Computed values

* RbAuTe [P63/mmc]: HSE12s volume per atom 34 A^3/atom; vs observed: volume 32.81 Å³/atom (diffraction)
* cubic ScAs(100)/high-temperature BaSiO3(001): r2SCAN+rVV10 (remark: this method failed a lab check: work of separation) work of separation (WoS) 0.767 J/m²
* Mg3GaAs3 [Pnma]: r2SCAN barycentre of the filled part of the As 4p band referenced to the valence band edge Ev -2.61 eV
* SrOsF6 [P-1]: r2SCAN Os 5d orbital occupancy per atom 5.4, barycentre of the filled part of the Os 5d band referenced to the valence band edge Ev -3.89 eV, F 2p orbital occupancy per atom 5.6, barycentre of the filled part of the F 2p band referenced to the valence band edge Ev -5.60 eV
* ScPuI4 [P2/m]: r2SCAN+rVV10 maximum sphere-projected spin moment 5.43 Bohr magnetons
* stannite-type Cu2HgGeS4, under biaxial strain of -1% in the (100) plane: LDA volume per atom 19 A^3/atom; vs observed: unstrained Cu2HgGeS4 (I-42m): volume 19.84 Å³/atom (diffraction)
* Zr2FePdBi2 [I-42d], (001) surface, FePd-terminated, with Zr2Bi2 beneath, from the bulk band edges: HSE06 surface electron affinity 3.4 eV
* Ba2SbO2SBr [P21/m]: r2SCAN+rVV10 Sb-site Vzz -33.8 ×10²¹ V/m², electric field gradient asymmetry η at the antimony nucleus 0.12, absolute value of the nuclear quadrupole coupling constant of antimony 443 MHz, highest nuclear quadrupole resonance frequency of antimony 133 MHz, O-site Vzz 8.21 ×10²¹ V/m², electric field gradient asymmetry η at the oxygen nucleus 0.11
* GaAl3N4 [Cm], C on N's site, site 2a at 0.44 0 0.76: r2SCAN with HSE06 band edges number of unpaired electrons in the +2 charge state 3, number of unpaired electrons in the +1 charge state 2, number of unpaired electrons in the 0 charge state 1, number of unpaired electrons in the -1 charge state 0.00
* Hf2ZnAs [P21/m]: r2SCAN electronic density of states at the Fermi level N(EF) 0.43 per eV per atom
* tetragonal BaO2 [I4/mmm]: HSE06 calculated energy band gap 3.8 eV
* ordered InAs0.4Sb0.6 [Imm2], -4.5% biaxial strain in (001), no Poisson relaxation: r2SCAN+D4 (remark: doubtful: the gap is so narrow that the bands may be crossed or inverted) calculated direct band gap 0.167 eV; vs observed: unstrained InAs0.4Sb0.6 (alloy, F-43m): optical gap 0.1 eV (298 K, approximate composition of gap minimum; may be raised by Moss-Burstein shift, optical absorption)
* VCrMn4Ge2C2 [Amm2], double counting: fixed, bands: r2scan, kelvin: 600: r2SCAN+DMFT at 600 K with a fixed double counting, paramagnetic Eg (DMFT, paramagnetic) 0.0 eV, long-lived local magnetic moment (DMFT) 1.74 Bohr magnetons, instantaneous local moment from dynamical mean-field theory 2.53 Bohr magnetons
* MgTiMo(PO4)3 [R3c]: r2SCAN+U calculated smallest direct gap 1.26 eV
* C13H15N3O2 [P-1]: r2SCAN+rVV10 elastic constant C44 14.6 GPa, elastic constant C55 5.4 GPa, elastic constant C66 2.3 GPa, elastic constant C14 -2.7 GPa, elastic constant C15 -0.6 GPa, elastic constant C16 0.5 GPa
* Co3Al4 [R-3m]: optB86b-vdW+SOC N(E) within ~0.2 eV of EF 0.700 states/eV per atom